Computed values

According to SOGGA, the barium ruthenium aluminum oxide Ba2RuAlO6 (#166) (remark: not the ground state) has a calculated E_LUMO − E_HOMO of 0.000 eV.
According to DFT (PBEsol), substitutional Ni on the Li site (Ni_Li) in lithium barium zirconium sulfide Li2Ba2ZrS5 (#12) (1 out of 6) has a calculated E_LUMO − E_HOMO of 0.000 eV.
At the DSH level, a neutral Au vacancy in MgAuF5 (P-1) (28-atom cell) shows a calculated E_LUMO − E_HOMO of 5.882 eV, a M_tot per cell of 1 μB and a maximum atom-resolved spin moment of 0.824 μB.
According to DSH, a neutral B vacancy (site 1 of 3) in Sr2H3B5O11 (C2) (42-atom cell) has a calculated E_LUMO − E_HOMO of 3.257 eV, a M_tot per cell of 3 μB and a maximum atom-resolved spin moment of 0.722 μB.
At the DFT-LDA level, substitutional Se on the Te site (Se_Te) (4-fold site) in gold silver telluride AuAgTe4 (#13) (12.5% Se substitution) shows a calculated E_LUMO − E_HOMO of 0.000 eV.
At the TASK level, a neutral Ge vacancy in GeSi7 (Pmn21) (32-atom cell) shows a calculated E_LUMO − E_HOMO of 0.000 eV.
According to evGW0@r2SCAN, substitutional Sb on the Zn site (Sb_Zn) (site 3 of 3) in magnesium mercury zinc sulfide Mg2HgZn3S6 (#8) (1 out of 9) has a calculated E_LUMO − E_HOMO of 1.410 eV.
According to HSE12s, Ir substituting for Co in ScCo (Pm-3m) (1 in 16) (remark: doubtful: the moment doesn't fit the electron count, so bands are partly filled on this k-mesh) has a calculated E_LUMO − E_HOMO of 0.000 eV, a M_tot per cell of 7.25 μB and a maximum atom-resolved spin moment of 1.665 μB.
At the HSE06 hybrid DFT level, a sheet of Hf4ZrSTe9 shows a calculated E_LUMO − E_HOMO of 0.000 eV.
At the DFT (PBEsol) level, substitutional Cu on the Si site (Cu_Si) (site 2 of 3) in orthorhombic barium disilicide (#62) (1 out of 16) shows a calculated E_LUMO − E_HOMO of 0.000 eV.
At the r2SCAN meta-GGA level, the strontium platinum nickel oxide Sr2PtNiO6 (#148) shows a calculated E_LUMO − E_HOMO of 0.108 eV.
At the r2SCAN meta-GGA level, substitutional Rh on the Zn site (Rh_Zn) in chalcopyrite zinc tin arsenide (#122) (1 out of 8) shows a calculated E_LUMO − E_HOMO of 0.000 eV.
At the HSE06 hybrid DFT level, a neutral Sr interstitial (Sr_i) in lithium strontium chromium fluoride LiSrCrF6 (#149) (27-atom host supercell) shows a calculated E_LUMO − E_HOMO of 3.111 eV, a M_tot per cell of 11 μB and a maximum atom-resolved spin moment of 3.731 μB.
According to HSE06 hybrid DFT, substitutional Nb on the Zr site (Nb_Zr) in zirconium palladium silicide ZrPdSi (#62) (1 out of 8) has a calculated E_LUMO − E_HOMO of 0.000 eV.
According to HSE06 hybrid DFT, substitutional Zr on the Hf site (Zr_Hf) (15-fold site) in hafnium titanium palladium arsenide Hf2TiPd4As4 (#1) (1 out of 6) has a calculated E_LUMO − E_HOMO of 0.000 eV.
At the rev-vdW-DF2 level, substitutional As on the S site (As_S) (site 2 of 2) in Ag2ZnSnS3Te (#1) (1 out of 15) shows a calculated E_LUMO − E_HOMO of 0.000 eV.
According to DSH, substitutional F on the O site (F_O) (2-fold site) in BaO8Cl2 (#70) (1 out of 32) has a calculated E_LUMO − E_HOMO of 5.726 eV, a M_tot per cell of 1 μB and a maximum atom-resolved spin moment of 0.372 μB.
According to DFT (PBEsol), the silver mercury gallium sulfide AgHg2GaS4 (#121) has a calculated E_LUMO − E_HOMO of 0.085 eV and a calculated largest gap near E_F of 0.267 eV.
According to GW (G0W0@r2SCAN), a neutral F interstitial (F_i) in elpasolite-type K2LiFeF6 (#225) (30-atom host supercell) has a calculated E_LUMO − E_HOMO of 2.259 eV.
At the DD-RSH-CAM level, substitutional Na on the Se site (Na_Se) (site 2 of 2) in epsilon-indium monoselenide (1 out of 16) shows a calculated E_LUMO − E_HOMO of 0.000 eV.
According to r2SCAN meta-GGA, substitutional Cd on the B site (Cd_B) in magnesium boron nitride (Mg3BN3) (#123) (1 out of 4) has a calculated E_LUMO − E_HOMO of 0.000 eV.
According to mBEEF, substitutional Er on the Mo site (Er_Mo) in magnesium molybdenum nitride MgMoN2 (#194) (1 out of 8) has a calculated E_LUMO − E_HOMO of 0.000 eV.
At the HSE06 hybrid DFT level, substitutional P on the Te site (P_Te) (next to 2 Ac, 3 Na and 1 Sb) in Na2AcSbTe4 (#10) (1 out of 16) shows a calculated E_LUMO − E_HOMO of 0.000 eV.
Experiment gives Cu3P2O8 (P-1) an ordered moment of 0.68 μB (for Cu). At the B1WC level, Cu3P2O8 (#146) (remark: not the ground state) shows a calculated E_LUMO − E_HOMO of 2.581 eV and a maximum atom-resolved spin moment of 0.709 μB.